Simulation summary

Q: What does PBEsol, at 300 K with vibrations give for Yb2InGe2 (P4/mbm)?
A: The mean atomic volume at T = 300 K from the PBEsol functional with lattice vibrations is 22.26 A^3/atom.
Experimentally, it has a volume of 22.30 Å³/atom (120 K, diffraction).

Task: estimate the r²SCAN result for orthorhombic perovskite NaSbO3.
Answer: magnetic moment per atom 0.0 μB per atom

Q: What does GGA-PBEsol give for hexagonal HfTaC2 (P-6m2)?
A: The mean atomic volume is 14 A^3/atom.

Task: estimate the GGA-PBEsol result for tetragonal PbTiO3 (P4mm) ((001) in-plane biaxial strain of +1.6%) (remark: doubtful).
Answer: mean in-plane normal stress in the tension-positive convention 2.463 GPa